Computed values

H6 Os1 Sr2 [Fm-3m] (evaluated at temperature T = 300 K) was studied in r2SCAN, where its cutoff frequency for 50% of the phonon heat transport equals 75 cm^-1 and its cutoff frequency for 90% of the phonon heat transport equals 126 cm^-1. Within r²SCAN+rVV10, a film of tetragonal Ga2AsP(100) [zincblende (110)] on cubic boron arsenide (110) is found to have a work of separation of 1.33 J/m2, a shortest nearest-neighbor distance across the interface of 1.98 Å and a dipole potential step across the interface of -0.473 eV. A substitutionally disordered alloy of CuxAg1−xAlSe2 (x = 0.5) [I-42d] was studied in r2SCAN, where its mixing energy per atom (ΔE_mix) equals 9.0 meV per atom, its regular solution parameter Ω equals 0.144 eV per shared site, its density equals 4.87 g cm⁻³ and its excess volume relative to Vegard's law equals -0.2 %. A neutral V_Mo center in La2 Mo1 O6 [P2_1/c] (36-site supercell) was studied in r²SCAN0, where its calculated largest gap near E_F equals 3.386 eV, its calculated energy of the lowest unoccupied state relative to the highest occupied state equals 3.386 eV, its M_tot per cell equals 6 Bohr magnetons and its largest local spin magnetic moment μ_spin equals 0.952 Bohr magnetons. Experiment gives undoped La2 Mo1 O6 (I-42m) a band gap of 3.65 eV (powder, absorption edge from reflection spectrum). O substituting for N in Ba2RhAgN [P4/mmm] (1 in 6) was studied in MACE-MPA-0 (machine-learned potential), where its ΔE_sub equals -2.60 eV. Sn3 Sr3 Zn2 [Cmcm] was studied in r2SCAN, where its cell volume per atom equals 28.4 Å³ per atom. Ir1 Si3 Sr1 [I4mm] was studied in r2SCAN, where its ⟨V_Bader⟩(Sr) equals 16.7 Å³, its ⟨V_Bader⟩(Ir) equals 26.0 Å³ and its ⟨V_Bader⟩(Si) equals 16.2 Å³. Within r²SCAN+rVV10 shifted to the HSE06 gap, Pb2Cu2Br7 [C2/m] is found to have an optical absorption edge at 10 μm⁻¹ (direct transitions only) of 1.35 eV and a maximum theoretical PV efficiency for a 0.5-micrometer-thick absorber (direct absorption only) of 29.9 %. Within r2SCAN, Au6 Ca5 Si4 [Cm] is found to have a cell volume per atom of 20.5 Å³ per atom. Cd2 S5 Se1 Zn4 [P1] (ε_[001] = +1%, uniaxial) was studied in PBEsol, where its lowest zone-centre optic mode frequency (negative when imaginary) equals 50.58 cm^-1, its average high-frequency dielectric constant equals 6.447 and its zero-frequency electronic refractive index (directional average) equals 2.539. Within LAK, Al1 La2 Rh3 [R-3m] is found to have a near-Fermi-level density of states (DOS, window half-width ≈ 0.4 eV) of 0.402 states/eV per atom. Pd1 Pu1 Ru1 U1 [F-43m] was studied in r2SCAN, where its mean net atomic charge of U from Bader analysis equals 0.78 e, its mean net atomic charge of Pu from Bader analysis equals 0.62 e, its mean net atomic charge of Ru from Bader analysis equals -0.69 e and its mean net atomic charge of Pd from Bader analysis equals -0.71 e. Within Boltzmann equation in the hybrid HSE06, with Be's mass set to 65.4, Be1 O2 Zn1 [I-42d] (temperature: 300, mass of: Be, mass: 65.4) is found to have an average lattice thermal conductivity at room temperature from the Boltzmann transport equation (HSE06, mass of one element changed) of 29.19 W/mK, a maximum directional κ_lat at room temperature from the phonon BTE with HSE06 force constants and an artificial mass for one element of 31.01 W/mK, a phonon thermal conductivity κ_ph in the lowest-κ direction at room temperature, from the Boltzmann equation with the HSE06 hybrid functional and a modified mass for one element of 25.55 W/mK, a ratio of maximum to minimum directional lattice thermal conductivity at room temperature from the Boltzmann transport equation with HSE06 and a modified atomic mass for one element of 1.21, a directionally averaged lattice thermal conductivity of the isotopically pure crystal at room temperature from the Boltzmann transport equation using HSE06, with an altered atomic mass for one element of 30.39 W/mK and a phonon ⟨Γ/ω⟩ at room temperature (HSE06, BTE, modified mass for one element) of 1.30 %. Within HSE06, C10H10Cl2CuN2 [P21/c] is found to have a calculated VBM–CBM gap of 3.43 eV. Sr4SbTe2Cl [I4/mmm] (+1.2% biaxial strain in the (100) plane) was studied in r2SCAN, where its strain energy equals 2.390 meV per atom and its average of the two in-plane principal stresses (tension taken as positive) equals 0.846 GPa. Cu4 Se4 Ti1 [I-42m] (evaluated at temperature T = 300 K) was studied in r2SCAN, where its lattice component of thermal conductivity (κ_l) equals 3.3 W/mK, its lattice thermal conductivity without isotope scattering equals 3.3 W/mK, its κ_L at 100 nm grain size equals 1.6 W/mK, its lattice contribution to the thermal diffusivity equals 1.7 mm²/s, its C_V/V equals 1.98 MJ/(m³ K) and its heat-capacity-weighted anharmonic linewidth-to-frequency ratio in percent equals 3.3. Within r2SCAN, the (001) surface of Ge2 Pt2 Th1 [P4/nmm] (Th termination above Ge) is found to have a work function Φ of 2.44 eV. Within r2SCAN, CoIn on hafnium oxide (remark: a learned potential made the glass; this method failed a lab check: effective work function on HfO₂) is found to have a Φ_m,eff of 4.035 eV. Hf2Fe2CoRhAl2 [P-4m2] was studied in r2SCAN, where its EFG V_zz (Hf) equals 3.09 ×10²¹ V/m², its asymmetry parameter η of the Hf EFG tensor equals 0.91, its size of the Hf NMR quadrupolar coupling C_Q equals 252 MHz, its highest pure quadrupole resonance frequency of hafnium equals 49.2 MHz, its EFG V_zz (Co) equals -0.58 ×10²¹ V/m² and its asymmetry parameter η of the Co EFG tensor equals 0.00. Within r²SCAN+U+rVV10, Au1 Br8 Cs1 Fe2 [C2/m] is found to have a shortest Fe–Br bond length of 2.33 Å, a shortest Au–Br bond length of 2.46 Å and a shortest Cs–Br bond length of 3.60 Å. Au8 Ca1 Zn4 [I4/mmm] was studied in r2SCAN, where its density of states at the Fermi level equals 0.27 per eV per atom. Ba1 O8 S2 Te1 [C2/m] was studied in r2SCAN (remark: has imaginary modes), where its phonon ω_min (imaginary modes negative) equals -43 cm^-1, its maximum phonon wavenumber equals 1288 cm^-1 and its frequency of the highest longitudinal optical (LO) mode at the Γ point equals 1288 cm^-1. Within GAM, Cs5AuO2Te [P4/mmm] is found to have a lowest zone-centre optic mode frequency (negative when imaginary) of 23.79 cm^-1. Within r2SCAN, Pd13Zn3 [Amm2] is found to have a formation energy from the elements of -0.26 eV atom⁻¹.